Calculated properties

formula & space group & case & theory & cell volume per atom [Å³/atom] & observed \\
\hline
half-Heusler TiIrAs & F-43m & - & MACE-MPA-0 (machine-learned potential) & 18 & - \\
Ca1 O8 Rb2 Se2 & R-3m & -0.75% biaxial strain in the (0001) plane & DFT (r2SCAN) & 15 & - \\
Al3 Ga3 N7 Sc1 & Cm & -3% uniaxial strain along [010] & DFT (r2SCAN) & 11 & - \\
Ni1 Pd2 Sc6 Zn3 & Cmmm & - & BEEF-vdW & 18 & - \\
RaAu2Cl6 & Immm & - & HSEsol & 28 & - \\
Al1 Bi1 Cl1 S4 Sb1 & Cm & - & SevenNet-l3i5+D3(BJ) (machine-learned potential) & 21 & - \\
bismuth selenide iodide & Pnma & - & PBE+D3 & 32 & volume 32.34 Å³/atom (293 K, diffraction) \\
Ba3 In2 Rh2 & Pbcm & - & r²SCAN+rVV10 & 30 & - \\